First-principles data

At the r²SCANh level, ordered In₀.₆Al₀.₄As [R3m, No. 160] (3 GPa) shows a calculated direct band gap of 1.425 eV.
At the HISS level, the (010) surface plane of InGa₂Al₂P₅ [Cm, No. 8] (d_slab = 5.9 Å) shows a calculated direct band gap of 1.685 eV.
According to B3PW91, K₂GeBr₄ [C2/m, No. 12] (-0.5% equibiaxial strain in (001)) has a calculated direct band gap of 3.818 eV.
According to DFT-HSE06, Cd₆SnS₃Se₄ [Cm, No. 8] (+2% equibiaxial strain in (001)) (remark: doubtful) has a calculated direct band gap of 1.480 eV.
According to B3LYP, InAlZnO₄ [R3m, No. 160] has a calculated direct band gap of 3.967 eV.
At the DFT-HSE06 level, Pb3Mg3SSe5 [P3m1] (+3% shear strain between [0001] and [1-100]) shows a calculated direct band gap of 1.402 eV, a ΔE vs. the undeformed cell of 2.776 meV atom⁻¹ and a stress in shear of 1.226 GPa.
According to DFT-PBEsol, hafnon (HfSiO₄) (-0.5% equibiaxial strain in (001)) has a calculated direct band gap of 5.896 eV.
According to DFT-r2SCAN, Ag₃CuS₂ [I4₁/a, No. 88] (+1.6% biaxial strain in (001), no Poisson relaxation) has a calculated direct band gap of 1.387 eV. As measured, unstrained Ag3CuS2 (room-temperature tetragonal, I41/amd) has a band gap of 1.05 eV (powder, 300 K, diffuse reflectance).
At the DFT-HSE06 level, Sr2AgSb [Fm-3m] shows a calculated direct band gap of 0.302 eV.
At the HISS level, ScNbN₂ [P6₃/mmc, No. 194] shows a calculated direct band gap of 0.671 eV.
According to DFT-HSE06, ZnWO4 [P2/c] (-1% biaxial strain in the (010) plane) has a calculated direct band gap of 4.467 eV, a ΔE vs. the undeformed cell of 2.038 meV atom⁻¹ and an average in-plane stress (tensile positive) of -2.716 GPa.
At the GW (G₀W₀@r²SCAN) level, a (001)-oriented slab of Sr₂SbBr (roughly 10 Å in thickness, a {100} face of the cubic parent, outermost antimony substituted with bismuth) shows a calculated direct band gap of 2.435 eV.
According to DFT (LDA), a (110)-oriented slab of ordered Mg₀.₅Zn₀.₅Te (thickness ≈ 11 Å, S substituted for the outermost Te) has a calculated direct band gap of 1.420 eV.
At the DFT-HSE06 level, BaPd2S4 [P21/m] (+1.6% biaxial strain in the (001) plane) shows a calculated direct band gap of 2.096 eV.
At the DFT-HSE06 level, B6Sb5P [P31m] (+1.5% shear strain between [11-20] and [0001]) shows a calculated direct band gap of 1.659 eV.
At the B1WC level, AlPS₂Se₂ [P1, No. 1] shows a calculated direct band gap of 3.204 eV.
At the TPSSh level, Mg4Cd2TeSe5 [P1] (-2% uniaxial strain along [001]) shows a calculated direct band gap of 2.556 eV.
At the DFT (LDA) level, ordered Mo₀.₇₅W₀.₂₅Te₂ [Imm2, No. 44] (uniaxially strained by -1.6% along [100]) shows a calculated direct band gap of 0.896 eV.
At the HSE12s level, Ca4Ga6O13 [I-43m] (on the lattice of Ca4Al6O13) shows a calculated direct band gap of 5.517 eV.
According to DFT-PBEsol, Bi₂O₂S [P3̄m1, No. 164] has a calculated direct band gap of 1.986 eV.
At the PBE0-1/3 level, alpha-PbO shows a calculated direct band gap of 4.475 eV. In experiments on it, the smallest direct gap is 2.84 eV (300 K, optical absorption).
According to DFT-HSE06, Rb₂TeS₂ [Cmc2₁, No. 36] has a calculated direct band gap of 2.021 eV.
At the evGW0@PBEsol level, Cd5OTe4 [I-4m2] shows a calculated direct band gap of 1.057 eV.
At the DFT-r2SCAN level, RbKAg₂Se₂ [P4mm, No. 99] shows a calculated direct band gap of 0.934 eV.